O5 Sb1 Ta1 [C2/c, no. 15], p-type transport
functional: HSE06+SOC
Seebeck coefficient at 300 K and a carrier concentration of 1e+18 cm⁻³: 580 μV K⁻¹
Seebeck coefficient at 300 K and a carrier concentration of 1e+19 cm⁻³: 383 μV K⁻¹
Seebeck coefficient at 300 K and a carrier concentration of 1e+20 cm⁻³: 195 μV K⁻¹
Seebeck coefficient at 300 K and a carrier concentration of 1e+21 cm⁻³: 67 μV K⁻¹

FeCo3Ir4 [I4/mmm]
functional: r2SCAN
unscreened free-carrier plasma energy ħω_p: 5.97 eV
lowest of the three principal unscreened plasma energies: 5.07 eV
−Re(ε)/Im(ε) at a wavelength of 633 nm: 0.55
total solar absorptance of an opaque surface: 25 %
visible transmittance T_vis at a film thickness of 10 nm: 10 %
width of the hyperbolic region: 0.00 eV

ε-indium monoselenide [P-6m2, no. 187], uniaxially strained by +1.5% along [11-20]
functional: MACE-MPA-0+D3(BJ) (machine-learned potential)
remark: without LO-TO splitting
ω_max(Γ): 221 1/cm
observed: unstrained InSe (P-6m2): highest zone-centre phonon 226 cm⁻¹ (Raman scattering)

Bi2Sb3P3 [P-1]
functional: r2SCAN+rVV10
volume: 28.3 A^3/atom

C13H15Cl4N3O2Sn [P-1]
functional: r2SCAN+rVV10
per-atom electron population of the occupied Sn(5p) states: 1.1
DOS-weighted average of E − E_VBM over occupied Sn 5p states: -4.20 eV
per-atom electron population of the occupied C(2p) states: 2.7
DOS-weighted average of E − E_VBM over occupied C 2p states: -5.39 eV
per-atom electron population of the occupied O(2p) states: 4.7
DOS-weighted average of E − E_VBM over occupied O 2p states: -3.80 eV

C6H14I4N2O2Zn [P-1]
functional: r2SCAN+rVV10
main component Vzz of the EFG tensor at Zn: 1.37 ×10²¹ V/m²
EFG asymmetry parameter η at the Zn site: 0.38
absolute value of the nuclear quadrupole coupling constant of zinc: 4.06 MHz
highest Zn NQR frequency: 1.18 MHz

F6 K4 Pb1 [R-3c, no. 167], conduction-band electrons
functional: HSE06+SOC
remark: The electrons are so heavy that they may hop rather than move in bands, which the calculation assumes
maximum power factor per unit relaxation time (PF/τ) at 300 K: 9.7 ×10¹⁰ W/(m K² s)
maximum power factor per unit relaxation time (PF/τ) at 600 K: 8.1 ×10¹⁰ W/(m K² s)
maximum power factor per unit relaxation time (PF/τ) at 900 K: 6.4 ×10¹⁰ W/(m K² s)

Ba2 La1 O6 Ru1 [R-3, no. 148], uniaxially strained by -0.8% along [1-100]
functional: PBEsol
volume: 15.4 A^3/atom
observed: unstrained Ba2 La1 O6 Ru1 (P-1): volume 15.59 Å³/atom (diffraction)

Ag3 Cu1 Ti4 Zr4 [Cm, no. 8], +1.5% equibiaxial strain in (010)
functional: PET-OMat-S (machine-learned potential)
volume: 19.2 A^3/atom

Ge1 P4 Si1 Zn2 [I-4, no. 82]
functional: HSE06
calculated Eg (direct): 2.09 eV
calculated SOC-corrected band gap: 1.93 eV
mass density: 3.76 g/cm^3
E_compound − E_competing phases: 0 meV/atom

TlBa6Te2I3 [C2/m]
functional: r2SCAN+rVV10
thallium 6s density of states at the Fermi energy per eV per thallium atom: 0.00
thallium 6p density of states at the Fermi energy per eV per thallium atom: 1.63
barium 5d density of states at the Fermi energy per eV per barium atom: 0.36
tellurium 5s density of states at the Fermi energy per eV per tellurium atom: 0.002
tellurium 5p density of states at the Fermi energy per eV per tellurium atom: 0.037
iodine 5p density of states at the Fermi energy per eV per iodine atom: 0.029

As1 In6 P4 Sb1 [Cm, no. 8], +1.5% equibiaxial strain in (010)
functional: EV93
calculated band-gap energy: 0.00 eV

tetragonal tin dioxide (101)/hexagonal tungsten diselenide (0001) heterostructure
functional: r2SCAN+rVV10 with HSE06 band edges
valence band offset Ev(SnO2) − Ev(WSe2): -2.66 eV
conduction band offset Ec(SnO2) − Ec(WSe2): -1.22 eV

Ca2 I2 Te1 [R-3m, no. 166]
functional: r2SCAN+rVV10
VB1–VB2 splitting: 0.00 eV

ZnBe3Te4 [P-43m]
functional: r2SCAN
electron Fröhlich coupling constant: 0.278
polaron binding energy E_pol (electron): 12 meV
polaron mass for electrons: 0.33 m0
Fröhlich polaron coupling constant for holes: 0.357
Eb (hole polaron): 16 meV
hole polaron effective mass: 0.53 m0

Ac1 Li1 O2 [Cmcm, no. 63]
functional: r2SCAN
E_hull: 25 meV/atom
cohesive energy (E_coh): 5.66 eV atom⁻¹
mass density: 8.10 g/cm^3
ΔHf (incl. SOC): -2.965 eV atom⁻¹

Co2 Ge1 Mn1 [Fm-3m, no. 225], (331) facet
functional: r2SCAN
surface energy: 2.27 J/m^2

TiWGe [P-62m]
functional: PBEsol
average DOS within approximately ±0.2 eV of the Fermi level: 0.860 states/eV per atom
shear modulus (VRH average): 72.82 GPa
Hill-averaged Young's modulus: 194.7 GPa
elastic stiffness c11: 305.1 GPa
elastic stiffness c12: 180.8 GPa
elastic stiffness c13: 141.5 GPa

chalcopyrite cadmium tin phosphide [I-42d, no. 122], P 2p3/2 core level
functional: HSE06
core-level binding energy referenced to the VBM: 127.98 eV

interface between palladium and zinc sulfide (110)
functional: r2SCAN with HSE06 band edges
remark: this method failed a lab check: a barrier's change between two contacts on one III–V crystal; this method failed a lab check: a barrier's change between two nitrides or other such compounds on Si or Ge
barrier height ΦBn: 1.62 eV
barrier height ΦBp: 1.74 eV
observed: Pd on ZnS: Schottky barrier for electrons 1.87 eV (300 K)

Ba1 Cr2 O6 V1 [Cmc21, no. 36], temperature: 300
functional: Boltzmann equation in PET-OMat, on a structure that the potential relaxed and DFT didn't
remark: without scattering by spins
lattice thermal conductivity κb at 300 K from BTE calculations with an ML potential: 7.63 W/mK
c-axis κ_lat at 300 K from Boltzmann transport with a machine-learned force field: 2.69 W/mK

B1 Ba1 Bi1 O4 [Pnma, no. 62], (100) facet, BiO3B termination above O
functional: r2SCAN
surface energy: 0.42 J/m^2

Al2 Ba1 Pt1 [R-3m, no. 166]
functional: r2SCAN-L
volume: 24.8 A^3/atom

Br12 Rh1 S2 [R-3m, no. 166]
functional: r2SCAN+rVV10
remark: has imaginary modes
maximum imaginary frequency in the phonon spectrum (given as negative): -16 1/cm

L12 TiPt3 [Pm-3m]
functional: LAK
remark: doubtful: it includes the strain energy of another functional's geometry
E_f: -0.87 eV atom⁻¹

C16H6N4O4 [P21, no. 4], under 4.5 GPa pressure
functional: rVV10
remark: doubtful: the cell isn't fully relaxed
volume: 9.0 A^3/atom
observed: C16H6N4O4 (P21) at ambient pressure: volume 10.83 Å³/atom (100 K, diffraction)

FeTi(PO4)2 [P21/m]
functional: r2SCAN+U
remark: without LO-TO splitting
ω_max(Γ): 1259 1/cm

W2MoReSe8 [Imm2], +2% biaxial strain in the (010) plane
functional: rev-vdW-DF2
average DOS within approximately ±0.4 eV of the Fermi level: 0.260 states/eV per atom
strain energy Es: 8.872 meV/atom
average of the two in-plane principal stresses (tension taken as positive): 3.278 GPa

TlAg2CuF8 [I-4]
functional: r2SCAN
saturation magnetic polarisation Js: 0.15 T

Fe1 O4 V1 Zn1 [C2/m, no. 12]
functional: r2SCAN+U
onset of opposite-spin states below the top of the valence band: 1.24 eV
width of the fully spin-polarized energy window above the CBM: 1.42 eV

Cu2WSe4 (copper tungsten selenide) [P-42m, no. 111]
functional: r2SCAN+rVV10 and r2SCAN
electron Fröhlich coupling constant: 0.202
polaron binding energy E_pol (electron): 4.7 meV
polaron mass for electrons: 0.94 m0
Fröhlich polaron coupling constant for holes: 0.222
Eb (hole polaron): 5.0 meV
hole polaron effective mass: 1.3 m0

GaTe0.75S0.25 [P63/mmc], random alloy
functional: r2SCAN+rVV10
mixing enthalpy: 23.9 meV/atom
solid-solution interaction parameter W: 0.255 eV per shared site
mass density: 5.05 g/cm^3
departure of the cell volume from Vegard's law (positive if larger): 1.7 %